Computed values

| Crystal | Space group | Theory | Highest magnetic moment on any atom [μ_B] | Ferromagnetic stabilization energy relative to the lowest competing magnetic order [meV per magnetic atom] | observed |
|---|---|---|---|---|---|
| CsFeO2 | P213, cubic | HSE06 | 3.71 | -346.1 | CsFeO2 (Pbca): ordered moment 3.9 μB (for Fe, neutron powder diffraction) |